Simulation summary

According to DFT-r2SCAN, NaBeAs [P-6m2] has a K0 of 48 GPa.
According to r2SCAN+rVV10, CaSnSb2Br4 [P21/m] has a magnetization M of 0.0 Bohr magnetons per atom.
At the DFT-r2SCAN level, Li2TbTl [Fm-3m] shows a ΔEf of -0.3 eV atom⁻¹.
According to r2SCAN+rVV10, β-PbO [Pbcm] has a mass density of 9.64 g cm⁻³, an energy relative to competing phases of -193 meV atom⁻¹ and an energy of cohesion of 4.24 eV atom⁻¹. When it is measured, the density is 9.64 g/cm³ (yellow, orthorhombic (massicot), 303 K, X-ray) and the cohesive energy is 3.4134 eV per atom (yellow, 0 K).
At the r2SCAN+rVV10 level, Tl3ScBr6 [R-3] shows an atomic volume of 34 A^3/atom.
At the the learned potential PET-MAD, at its own relaxed structure and not DFT's level, Cs13Bi3F4 [Im-3m] shows a MLIP-relaxed volume of 43.84 A^3/atom, a MLIP formation energy of the MLIP-relaxed structure of -1.399 eV atom⁻¹ and a MLIP E_hull (MLIP-relaxed structure) of 50 meV atom⁻¹.
At the MEAM (force field) level, the MnFe2Co(110) surface [P4mm] (7.9 Å thick film) shows a specific surface energy of 2.0 J m-2.
At the r2SCAN+rVV10 level, ordered KSn0.5Ge0.5H3 [P21/m] shows a magnetization M of 0.0 Bohr magnetons per atom.
At the DFT-r2SCAN level, D022 HfAl3 shows an electronic density of states near the Fermi level (within about 0.2 eV) of 0.296 states/eV per atom, an avg. Fermi velocity vF of 6.958 10⁵ m/s, a directionally averaged bare plasma frequency of 5.022 eV, an in-plane Drude plasma frequency of 5.145 eV, a bare c-axis plasma frequency ωp,c of 4.767 eV and a direction-averaged ρλ of 15.15 10⁻¹⁶ Ω m².
According to DFT-r2SCAN, Rh2Se3 [Pbcn] has a mass density of 8.02 g cm⁻³, an energy relative to competing phases of -11 meV atom⁻¹, an energy of cohesion of 4.20 eV atom⁻¹ and a D(EF) of 0.07 per eV per atom.
According to DFT-r2SCAN, Ca2MgPt3 [R-3m] has a ΔEf of -1.0 eV atom⁻¹.
At the DFT (LDA) level, NbBe3 [R-3m] (compare: elements) shows a LDA equilibrium volume of 10.05 A^3/atom and an E_f (LDA) of -0.215 eV atom⁻¹.
According to r2SCAN+U, CoCrO2(OH)2 [Fdd2] has a maximum magnetic moment on an individual atom of 2.39 μ_B, a μ0M of 0.59 T and an energy gain of the FM state over the most stable alternative spin configuration of 6 meV per magnetic atom.
At the r2SCAN+rVV10 level, AgHgSI [Pna21] shows a ΔEf of -0.3 eV atom⁻¹.
At the r2SCAN linear response level, LiNiS2 [I-42d] shows a width of the magnon spectrum calculated by linear response of 231 meV, a Curie-Weiss temperature from linear response of -742 K and a spin-wave velocity vsw from linear-response theory of 94.8 km/s.
According to r2SCAN+rVV10, wolframite-type InTaO4 has an atomic volume of 12 A^3/atom. In experiments on InTaO4 (P2/c), the volume is 11.98 Å³/atom (diffraction).
At the r2SCAN+U level, RbNiF4 [P4/mbm] shows a magnetization M of 0.0 Bohr magnetons per atom.
At the PBEsol, quasi-harmonic to first order level, Sc7P3 [P63mc] shows a PBEsol coefficient of linear thermal expansion (CLTE) at 300 K, averaged over the three axes of 13.7 ×10⁻⁶ K⁻¹, a linear thermal expansivity α averaged from 300 K to 1000 K using the PBEsol functional of 14.5 ×10⁻⁶ K⁻¹, a thermodynamic Gruneisen parameter γth from PBEsol at T = 300 K of 1.64 and a PBEsol thermal pressure coefficient at 300 K of 3.34 MPa/K.
According to DFT-PBEsol, Mg3ZnSe4 [P-43m] has an orientationally averaged effective hole mass (harmonic average) of 0.415 m_e, an arithmetic mean of the Voigt and Reuss shear moduli of 17.08 GPa, a Hill-averaged Young's modulus of 46.15 GPa, a maximum phonon frequency at Γ (simulation cell) of 305.0 cm^-1, a ZnSe–MgSe mixing energy (F-43m endmembers as reference) of 11.82 meV atom⁻¹ and an isotropic Poisson ratio (VRH) of 0.351.
According to r2SCAN+rVV10, LaFeB [P4/nmm] has a mass density of 6.23 g cm⁻³, an energy relative to competing phases of 42 meV atom⁻¹, an energy of cohesion of 5.38 eV atom⁻¹ and a D(EF) of 0.33 per eV per atom.
At the DFT-r2SCAN level, NaSbTeO6 [Pnn2] shows a magnetization M of 0.0 Bohr magnetons per atom.
At the CHGNet 0.3.0 (machine-learned potential) level, ordered Ga0.25Al0.75N [P-43m] (at 8 GPa) shows a lowest Γ-point phonon frequency excluding acoustic modes (imaginary reported as negative) of 216.7 cm^-1.
At the WC level, Au [I4/mmm] shows an in-plane ρ0 × λ (⊥ c) of 8.348 10⁻¹⁶ Ω m² and a c-axis resistivity–mean free path product of 8.501 10⁻¹⁶ Ω m².
At the the learned potential PET-OMATPES, at its own relaxed structure and not DFT's level, MnNi3P [P4/nmm] shows a MLIP-relaxed volume of 11.42 A^3/atom, a formation energy ΔEf with structures relaxed and evaluated by a machine-learned interatomic potential of -0.369 eV atom⁻¹ and an energy relative to competing phases from a machine-learning potential at its own optimized geometries of 101 meV atom⁻¹.
According to PBE+D3, a sheet of BiSbSeTe2 (two layers, turned 180°, Te over Se) (remark: doubtful: the gap is so narrow that the bands may be crossed or inverted) has a calculated minimum direct band gap of 0.236 eV.
At the DFT-r2SCAN level, Sn5Si3 [P-43m] (remark: doubtful: it includes the strain energy of another functional's geometry) shows a mixing energy relative to Sn and Si in the Fd-3m structure of 151.8 meV atom⁻¹.
At the DFT-PBE level, Nb2VB6 [R-3m] shows an electronic density of states near the Fermi level (within about 0.4 eV) of 0.413 states/eV per atom and a NbB2–VB2 mixing energy (P6/mmm endmembers as reference) of 27.21 meV atom⁻¹.
At the drift-diffusion with the PBEsol/HSE06 barrier level, TaC/HfO2/SiO2 (t_HfO2 = 2.5 nm, t_SiO2 = 0.5 nm, O plane with 3 N, contact plane with 2 Hf) shows a transistor threshold voltage VTH of -0.0703 V.
At the DFT-r2SCAN level, interstitial O (O(i)) in CsAu3 [R-3m] shows a binding energy Eb of one inserted O atom of 1.13 eV, a partial atomic volume of a single added O atom of 14.5 Å^3 and a difference in total cell magnetic moment (with minus without one interstitial O atom) of 0.00 μ_B.
At the LDA (VWN) level, TiSiC2 [P-4m2] (ε_biax = -2.4% in the (110) plane, all other strains zero) shows a calculated minimum direct band gap of 0.343 eV.
According to r2SCAN, of the electrons alone, ordered Na0.5Li0.5CuO2 [P-1] has a n of 2.375 and a birefringence Δn of 1.269.
According to Boltzmann equation in PET-OMat (on a structure that the potential relaxed and DFT didn't), CdNiF6 [P312] (temperature: 300) has a κ-weighted median phonon MFP (MLIP, BTE, 300 K) of 16.6 nm.